First-principles data

* cubic barium disilicide, ε_biax = +2% in the (111) plane: DFT (PBEsol) (remark: without LO-TO splitting) highest zone-center phonon 359 cm⁻¹; vs experimental value: BaSi2 (orthorhombic, Pnma): highest zone-centre phonon 486 cm⁻¹ (film, Raman microscopy)
* 2H-MoSe2 in P63/mmc: vdW-DF3-opt2 formation energy -0.69 eV per atom; vs experimental value: formation enthalpy -234.2 kJ/mol, or -0.8091 eV/atom (powder, 298.15 K, fluorine-combustion calorimetry)
* SmCdTl in P6_3/mmc: DFT (r2SCAN) mean Bader basin volume (Sm) 21.9 Å³, mean Bader basin volume (Cd) 24.7 Å³, mean Bader basin volume (Tl) 31.5 Å³
* Y3CdAl3Ge2 in P-62m: DFT (r2SCAN) formation energy -0.61 eV per atom
* MnPaSbO6 in P-31c: r²SCAN+U shifted to the HSE06 gap refractive index at 589 nm (across c) 2.10, refractive index at 589 nm (along c) 1.94
* AcP3N6 in Ibam: DFT (r2SCAN) energy above hull 192 meV/atom, cohesive energy 4.96 eV/atom, density 4.64 g/cm³, formation energy with spin-orbit coupling -0.716 eV/atom
* Na3NpO4(OH)2 in Fdd2: DFT (r2SCAN) bulk over shear modulus 2.68, longitudinal sound speed 3.73 km/s, transverse sound speed 1.86 km/s, mean sound speed 2.09 km/s, Debye temperature 267 K, minimum lattice thermal conductivity 0.76 W/(m K)
* orthorhombic BeSiN2 in Pna21, Si on Be's site: r²SCAN with HSE06 band edges (remark: further charges may be stable) emission width at 300 K (hole capture at charge 0) 0.95 eV
* CaFe0.75Mg0.25Si2O6 in C2/c, random alloy: r²SCAN+U mixing energy 0.3 meV/atom, interaction parameter 0.016 eV per shared site, density 3.55 g/cm³, volume above Vegard's law 0.0 %
* Mg3ZnO4 in Pmmm: DFT (r2SCAN) volume 9.4 Å³ per atom
* CsSmCdSe3 in Cmcm: DFT (PBE) formation energy -1.38 eV per atom
* C9H10ClCuNO3P in P-1: r²SCAN+rVV10 mean Bader basin volume (Cl) 27.9 Å³